Simulation summary

## C11H6ClMnO4S [P-1]
r²SCAN+rVV10 shifted to the HSE06 gap results
589 nm refractive index for polarization 42° off the c-axis: 1.82
refractive index at 589 nm for light polarized at 36° to a: 1.94
589 nm refractive index for polarization 48° off the c-axis: 2.06

## Sr₇EuMg₈O₁₆ [Pm, #6]
r²SCAN0 results
V/N: 13.0 A^3/atom

## Rb2LiTiF6 [Immm]
HSE06 results
maximum absolute local magnetic moment on Ti (atomic-sphere integration): 0.72 Bohr magnetons

## SrIrIn₅ [P4/mmm, #123], (100) surface plane, terminated by half a plane of In, with SrIrIn₂ beneath
r²SCAN results
displacement of surface indium atoms away from the middle of the slab: -0.04 Å

## Eu₂H₃Cl [P-3m1, #164], under biaxial strain of +2.4% in the (0001) plane
PBEsol+SOC results
maximum site-projected spin moment: 6.589 Bohr magnetons
maximum absolute local orbital moment: 0.113 Bohr magnetons

## SrCuSF [P4/nmm]
r²SCAN results
V/N: 16.8 A^3/atom
experiment: volume = 16.94 Å³/atom (diffraction)

## ZrSiO₄ [I4₁/amd, #141]
r²SCAN0 results
effective isotropic shear modulus μ: 113 GPa
E_iso: 294 GPa
isotropic Poisson ratio ν: 0.297
C11: 446 GPa
C12: 70.9 GPa
C13: 163 GPa
experiment: shear modulus = 109 GPa (zircon, single crystal, 298 K, isotropic average, nonmetamict), Young's modulus = 226 GPa (zircon, ceramic, 293 K, sintered thin rods), Poisson's ratio = 0.25 (zircon, 298 K), C11 = 424.3 GPa (zircon, single crystal, 298 K, nonmetamict), C12 = 70.3 GPa (zircon, single crystal, set iii of three), C13 = 149.5 GPa (zircon, single crystal)

## InPO₄ [I4₁/amd, #141]
PBEsol results
lowest zone-center optical phonon frequency (negative if imaginary): 97.88 cm-1
mean electronic dielectric constant ε_∞: 3.532
κ_l,avg (300 K): 6.686 W/(m K)
300 K lattice thermal conductivity (LTC) transverse to the c axis: 5.799 W/(m K)
c-axis lattice thermal conductivity at room temperature: 8.459 W/(m K)
orientation-averaged phonon thermal conductivity at room temperature for isotopically pure material: 6.694 W/(m K)

## HgZnTe2 [I-42d], (001) surface
r²SCAN+rVV10 results
surface energy per unit area: 0.39 J/m^2

## Sc₅Rh [C2/m, #12]
r²SCAN results
lowest zone-center optical phonon frequency (negative if imaginary): 104.6 cm-1

## Y₂Zn [Pnma, #62]
r²SCAN results
stiffness coefficient c11: 72.3 GPa
stiffness coefficient c12: 42.0 GPa
stiffness coefficient c13: 42.0 GPa
stiffness coefficient c22: 95.3 GPa
stiffness coefficient c23: 29.5 GPa
stiffness coefficient c33: 94.9 GPa

## a-Fe₆₄Si₁₁B₂₅
r²SCAN results
remark: a learned potential made the glass
gravimetric density: 6.807 g/cm^3
average coordination number: 11.785
average bond distance: 2.423 Å
formation energy per atom (E_form): -0.050 eV atom⁻¹

## RuAs [Pnma, #62], (111) surface plane
r²SCAN results
surface energy per unit area: 1.40 J/m^2

## wurtzite AlN, Feᵢ defect
DD-RSH-CAM results
ε(+3/+2) − E_v: 0.57 eV
E_c − ε(+3/+2): 5.90 eV
ε(+1/0) − E_v: 5.55 eV
E_c − ε(+1/0): 0.92 eV

## Ca₂YPt₇P₃ [I-4m2, #119]
r²SCAN results
V/N: 17.5 A^3/atom

## ThCo₂B₂ [I4/mmm, #139]
r²SCAN results
bulk elastic modulus: 180 GPa

## K₂Mn₂C₁₂O₁₂·2H₂O [P2₁/c, #14], neutral V_Mn defect, Mn-rich conditions
r²SCAN+rVV10 results
formation energy before geometry optimization: 5.85 eV
ΔM_net: 3 Bohr magnetons

## AgH₄F₅ [I4₁/a, #88]
r²SCAN results
computed smallest direct band-gap energy E_g,dir: 3.50 eV

## Ba₃SrSn₄O₁₂ [Pmmm, #47]
r²SCAN results
shear modulus G: 99.5 GPa
E: 247 GPa
Poisson ratio: 0.24
volumetric mass density: 6.96 g/cm^3
inverse volume compressibility: 161 GPa
elastic anisotropy index Aᵁ: 0.00

## interface of NaSbO₃ with Ag₀.₅Na₀.₅NbO₃ (substrate: SrTiO₃(001))
a dielectric-dependent hybrid + spin-orbit coupling results
remark: this method failed a lab check: barrier for electrons
band offset CBM(second layer) − CBM(first layer): 0.614 eV

## BiMgCo₃O₈ [R-3m, #166], T = 600 K
r²SCAN+U results
κ_L along a: 11 W/(m K)
lattice thermal conductivity κ_l in the b direction: 11 W/(m K)
phonon thermal conductivity parallel to c: 7.4 W/(m K)

## Mg2GaPN4 [Pmn21], Ga vacancy
r²SCAN with HSE06 band edges results
number of unpaired electrons in the -1 charge state: 2
number of unpaired electrons in the -2 charge state: 1
number of unpaired electrons in the -3 charge state: 0.00

## diamond cubic Si, Er_Si defect
r²SCAN with HSE06 band edges results
remark: 4f levels left out
ε(0/−1) − E_v: 0.76 eV
E_c − ε(0/−1): 0.39 eV

## Li2Mn2GaTe5 [P21], (100) surface
r²SCAN results
surface energy per unit area: 0.32 J/m^2

## NdAgSn [P6₃mc, #186], (11-20) surface plane, 4.7 Å thick film
PBEsol results
surface energy per unit area: 1.06 J/m^2

## MnP-type PtGe [Pnma, #62], (210) surface plane
PBEsol results
work function φ: 4.95 eV

## Au₂ZnGeS₄ [I-42m, #121]
PBEsol results
lowest zone-center optical phonon frequency (negative if imaginary): -40.12 cm-1

## SrMg₂₂Zn₆ [Fm-3m, #225]
r²SCAN results
lightness in the CIE L*a*b* color space: 92
colour parameter a*: -1
CIELAB b*: 0.00
C* (CIELAB color): 1

## Ba₂SrAl₂As₄ [C2/m, #12]
r²SCAN+rVV10 and r²SCAN results
conduction-band Fröhlich electron–phonon coupling constant: 0.848
binding energy of the electron polaron: 19 meV
electron polaron effective mass: 0.37 m_0
hole–LO-phonon Fröhlich coupling α_h: 1.09
polaron binding energy E_p (holes): 25 meV
h⁺ polaron eff. mass: 0.74 m_0

## PbInAlCl₆ [P312, #149]
HSE06 results
computed VBM–CBM gap: 3.98 eV

## Ag₂ScF₅ [Immm, #71]
PET-OMAD-S (machine-learned potential) results
V/N: 14.2 A^3/atom

## W (110)–Si-terminated Ti₃SiC₂ (0001) interface
r²SCAN+rVV10 results
ideal work of separation: 4.77 J/m^2
W_adh (upper limit 2 × metal surface energy): 4.77 J/m^2
equilibrium contact angle: 77.3 degrees
interfacial separation: 2.04 Å